DFT results

Q: What does r2SCAN+rVV10 give for LaAgSnSe₃ (lanthanum silver tin selenide) (P2₁/m, #11)?
A: The computed least direct gap slope with log volume is 6.15 eV and the hydrostatic bulk modulus is 36.1 GPa.

Q: What does r2SCAN+rVV10 give for MoTe2 (P-6m2)?
A: The computed least direct gap slope with log volume is 0.00 eV and the hydrostatic bulk modulus is 30.0 GPa.
In experiments on MoTe2 (P63/mmc), the bulk modulus is 39.41 GPa (powder, synchrotron X-ray diffraction in a diamond anvil cell).